At the LAK level, KAg2PS4 [I-42m] shows a cell length a of 6.748 Å and a c of 8.359 Å. As measured, KAg2PS4 (I-42m) has a = 6.647, c = 8.169 Å (diffraction). At the r2SCAN level, Bi at the Au position (Bi_Au) in L12 AuCu₃ [Pm3̄m] (1 out of 8) shows a cell length a of 3.764 Å, an average nearest-neighbor distance at the 12-coordinate dopant site of 2.735 Å and a change in average atomic volume of 2.520 %. According to SCAN, In2 S6 Zn3 [P3m1] has a cell length a of 3.864 Å and a c of 18.211 Å. As measured, it has a = 3.87, c = 18.9 Å (diffraction). According to PBEsol, Na1 S2 Tm1 [R3̄m] has a cell length a of 3.910 Å, a c of 19.60 Å, a ρ_calc of 4.918 g/cm^3, an avg. NN distance rNN of 2.741 Å and an average distance from S to its 6 nearest neighbors of 2.789 Å. In the lab, it shows a = 3.916, c = 19.767 Å (293 K, diffraction). According to optB88-vdW, Li1 P1 Zn1 [F4̄3m] has a cell length a of 5.747 Å. In the lab, it shows a = 5.78 Å (antifluorite type). At the r2SCAN level, cubic BaTiO3 [Pm-3m] shows a cell length a of 3.994 Å. In the lab, it shows a = 4 Å (cubic perovskite, high-temperature paraelectric phase). According to r2SCAN, As1 Sn1 [I4mm] has a cell length a of 3.967 Å and a c of 6.362 Å. At the r2SCAN level, Ni8 W1 [I4/mmm] shows a cell length a of 7.468 Å, a c of 3.536 Å, a ρ_calc of 11.00 g/cm^3, an avg. NN distance rNN of 2.480 Å and a shortest interatomic contact of 2.473 Å. According to r2SCAN, B20 RuGe has a cell length a of 4.865 Å. Measurements on RuGe (P213) find a = 4.85 Å (cubic). According to HSE06, O6 Pb2 Sc1 Ta1 [I4/m] has a cell length a of 5.708 Å, a c of 8.189 Å, a ρ_calc of 9.165 g/cm^3 and an avg. NN distance rNN of 2.131 Å. According to vdW-DF2, D022 VPt₃ has a cell length a of 4.004 Å and a c of 8.204 Å. In experiments on it, a = 3.861, c = 7.824 Å (diffraction). At the r2SCAN level, C1 Co2 Ru1 Sc1 [P4/mmm] ((001) in-plane biaxial strain of -1%) shows a cell length a of 3.799 Å, a c of 4.041 Å, a ρ_calc of 7.858 g/cm^3, an avg. NN distance rNN of 2.081 Å, a minimum first-shell coordination distance d_min of Ru of 2.020 Å and a longest center-to-vertex distance in the Ru coordination polyhedron of 2.020 Å. At the r2SCAN level, Al1 Ca1 F6 [Fm3̄m] shows a cell length a of 8.072 Å, a ρ_calc of 2.287 g/cm^3 and an avg. NN distance rNN of 1.848 Å. According to OFR2, Tl3AsS4 [Pnma] has a cell length a of 8.907 Å, a lattice parameter b of 10.747 Å and a c of 9.074 Å. When it is measured, a = 8.894, b = 10.855, c = 9.079 Å (diffraction, on the paper's own axes). At the r2SCAN level, titanite-type CaGe₂O₅ [C2/c] ((100) in-plane biaxial strain of +2.4%) shows a cell length a of 6.550 Å, a lattice parameter b of 9.021 Å, a c of 7.062 Å, a ρ_calc of 4.634 g/cm^3, an avg. NN distance rNN of 1.863 Å and a minimum first-shell coordination distance d_min of O of 1.766 Å. In experiments on unstrained CaGe2O5 (phase not stated), the density is 4.86 g/cm³. According to LAK, B6 Ca10 Ge16 O51 [Pba2] has a cell length a of 15.230 Å, a lattice parameter b of 26.560 Å and a c of 4.749 Å.